First-principles data

Q: What does r²SCAN give for Pb2TiO(AsO4)2 in P21/c?
A: The energy above the convex hull is 0.0 meV per atom, the E_coh is 4.82 eV/atom, the density ρ is 6.62 g cm⁻³ and the spin-orbit-corrected formation energy per atom is -1.792 eV/atom.

Task: estimate the r2SCAN+rVV10 result for Ga1 Ni1 Te2 in No. 122.
Answer: DOS at E_F with SOC 0.57 per eV per atom

Q: What does r2SCAN+rVV10 give for Rb3 Se6 Tm1 Y2 in No. 12 (remark: 4f levels left out)?
A: The energy above the convex hull is 1 meV per atom and the density ρ is 5.00 g cm⁻³.

Task: estimate the r²SCAN result for B1 Hf2 In1 in No. 194.
Answer: DOS at E_F with SOC 0.48 per eV per atom

Task: estimate the HSE result for a F-site vacancy (V_F) in F1 La1 Se1 in No. 194.
Answer: (0/1+) thermodynamic transition level above the valence band edge 2.61 eV and (0/1+) thermodynamic transition level below the conduction band edge 0.02 eV

Q: What does r²SCAN give for ordered MnGa0.25Al0.75 in No. 47?
A: The principal component of the electric field gradient at the gallium site is -2.49 ×10²¹ V/m², the η_Q(Ga) is 0.01, the unsigned quadrupole coupling constant (QCC) of Ga is 10.3 MHz and the highest NQR transition frequency for Ga is 5.14 MHz.

Task: estimate the r²SCAN result for La2 O5 Re1 in No. 87 (at 300 K).
Answer: phononic part of the thermal conductivity for heat flow along the crystallographic a axis 6.0 W/m-K, κ_ph ∥ b 6.0 W/m-K and κ_lat (c axis) 6.2 W/m-K

Q: What does r²SCAN give for Ca1 O6 V2 in No. 12 (+2.4% biaxial strain in the (001) plane)?
A: The unit-cell parameter a is 10.36 Å, the lattice constant b is 3.729 Å, the lattice constant c is 7.013 Å, the density ρ is 3.005 g cm⁻³, the mean nearest-neighbour (NN) spacing is 1.787 Å and the minimum distance from V to its nearest neighbors is 1.632 Å.
In experiments on Ca1 O6 V2 (C2/m), a = 10.049, b = 3.671, c = 7.033 Å (powder XRD, on the paper's own axes).

Task: estimate the r2SCAN+rVV10 with HSE06 band edges result for a Zn-site vacancy (V_Zn) in ordered Cd0.75Zn0.25Te in No. 121 (in the growth that favours it most).
Answer: ΔE_f(q = +4) with the Fermi energy at the VBM 2.62 eV, ΔE_f(q = +3) with the Fermi energy at the VBM 2.06 eV, ΔE_f(q = +2) with the Fermi energy at the VBM 1.88 eV, ΔE_f(q = +1) with the Fermi energy at the VBM 1.85 eV, ΔE_f(q = 0) with the Fermi energy at the VBM 1.81 eV and ΔE_f(q = -1) with the Fermi energy at the VBM 2.14 eV

Task: estimate the r²SCAN result for Ti5Te8 in C2/m.
Answer: maximum local moment m_max 0.70 μ_B, magnetisation μ_0M 0.00 T, magnitude of the spin polarization at the Fermi level 0.00 % and min(E_non-FM) − E_FM -6 meV per magnetic atom

Task: estimate the GGA-PBEsol result for Cr2Ru in Fd-3m (at 1.5 GPa).
Answer: average volume per atom 11.8 A^3/atom

Task: estimate the r2SCAN+SOC result for C1 Hf2 Ru6 in No. 225.
Answer: electronic DOS in a window of about ±0.4 eV centered on the Fermi energy 0.938 states/eV per atom

Q: What does r²SCAN give for Nb4Cr2Ga3C3 in C2/c?
A: The ω_p is 1.28 eV, the v_F,rms is 1.69 ×10⁵ m/s, the ρλ is 56.6 ×10⁻¹⁶ Ω m², the minimum plasma energy ħω_p is 1.09 eV, the maximum Drude plasma frequency is 1.49 eV and the resistivity–mean free path product along the best axis is 48.0 ×10⁻¹⁶ Ω m².

Task: estimate the r²SCAN result for Au2 Ga1 In1 Te4 in No. 49.
Answer: G-modulus 11 GPa and Young's modulus E 27 GPa

Q: What does r2SCAN+U give for Mn3 O16 P4 Sb1 in No. 6?
A: The average electron effective mass is 1.30 m_0.

Task: estimate the r²SCAN result for B7 Li5 O14 Rb2 in No. 40 (remark: signs depend on the cell's orientation).
Answer: e15 -0.12 C m⁻², e24 -0.01 C m⁻², e31 -0.06 C m⁻², e32 -0.08 C m⁻² and e33 0.51 C m⁻²

Q: What does r2SCAN+U give for Cu1 Ni1 O2 in No. 12 (at 300 K)?
A: The lattice thermal conductivity is 29 W/m-K, the lattice thermal conductivity κ_l in the absence of isotopic disorder is 29 W/m-K, the lattice thermal conductivity at a grain size of 100 nm is 15 W/m-K, the lattice component of thermal diffusivity is 8.2 mm²/s, the C_V/V is 3.47 MJ/(m³ K) and the heat-capacity-weighted anharmonic linewidth (% of frequency) is 1.4.

Q: What does r²SCAN give for Ni2CuZn2Si in P4/mmm?
A: The G-modulus is 47 GPa and the Young's modulus E is 130 GPa.

Q: What does r²SCAN give for Mg1 O3 Zn2 in No. 9?
A: The formation energy per atom is -2.04 eV/atom.

Task: estimate the r2SCAN+rVV10 result for Cr1 Pd1 Se4 in No. 12.
Answer: Bader partial charge averaged over Pd sites 0.30 e, Bader partial charge averaged over Cr sites 1.21 e and Bader partial charge averaged over Se sites -0.38 e

Q: What does r²SCAN give for Y2Ni3Si in P63/mmc?
A: The imaginary part of the interband dielectric function at 0.5 eV is 53, the imaginary part of the interband dielectric function at 0.75 eV is 43, the imaginary part of the interband dielectric function at 1 eV is 33, the imaginary part of the interband dielectric function at 1.25 eV is 33, the imaginary part of the interband dielectric function at 1.5 eV is 28 and the imaginary part of the interband dielectric function at 2 eV is 21.

Task: estimate the r²SCAN result for Ni2 Si3 Ti1 in No. 160 (at 3 GPa).
Answer: average volume per atom 13.4 A^3/atom

Q: What does DD-RSH-CAM give for Zr on Sc's site in CuScHfS4 in Imma (remark: further charges may be stable)?
A: The (0/1+) thermodynamic transition level above the valence band edge is 1.20 eV and the (0/1+) thermodynamic transition level below the conduction band edge is 0.00 eV.

Q: What does r²SCAN give for Pd2Au in I4/mmm?
A: The imaginary part of the interband dielectric function at 3 eV is 10 and the imaginary part of the interband dielectric function at 5 eV is 5.0.